BaNaAs [P-62m] | MS-B86bl | volume per atom: 31.1 Å^3/atom
C4H8N2O2Se [P-1], uniaxial [010] strain of +3% | PET-MAD-S 1.6+D3(BJ) (machine-learned potential) | volume per atom: 9.8 Å^3/atom
GaAl2Fe9 [P-3m1] | r2SCAN | volume per atom: 12.1 Å^3/atom
Li4Cs2PSb [Pmm2] | HISS+SOC | volume per atom: 28.2 Å^3/atom
Na(CH4ON2)Cl·H2O [C2] | r2SCAN+rVV10 | volume per atom: 10.7 Å^3/atom; vs lab value: volume 11.33 Å³/atom (293 K, diffraction)
Cu3Rh2 [I4/mmm] | HSE06 (remark: doubtful) | volume per atom: 12.9 Å^3/atom
CuPb5Br12 [C2/m] | r2SCAN+U+rVV10 | volume per atom: 33.4 Å^3/atom
LiScNiSi [F-43m] | r2SCAN | volume per atom: 13.1 Å^3/atom
SnGeSi2 [I-42d] | r2SCAN | volume per atom: 24.1 Å^3/atom
Sn5PdCa3 [P-62m] | r2SCAN | volume per atom: 26.1 Å^3/atom
C2HgN2 [I-42d], at 0.5 GPa | r2SCAN+D3(BJ) | volume per atom: 19.2 Å^3/atom; vs lab value: C2HgN2 (I-42d) at ambient pressure: volume 20.64 Å³/atom (diffraction)
AlCrNb [Amm2] | r2SCAN | volume per atom: 15.0 Å^3/atom
CuCoLa2Mg [P4/mmm] | r2SCAN | volume per atom: 26.0 Å^3/atom
AlGa3P4 [P-4m2], -1.5% biaxial strain parallel to (001) | SevenNet-0 (machine-learned potential) | volume per atom: 20.6 Å^3/atom
Nd(HSeO3)(SeO3)·2H2O [P2_12_12_1] | r2SCAN+rVV10 | volume per atom: 11.7 Å^3/atom; vs lab value: NdH5Se2O8 (P21/c): volume 12.20 Å³/atom (293 K, diffraction)
PbRhHf [Pnma], uniaxial [100] strain of +1.5% | MACE-MPA-0 (machine-learned potential) | volume per atom: 20.9 Å^3/atom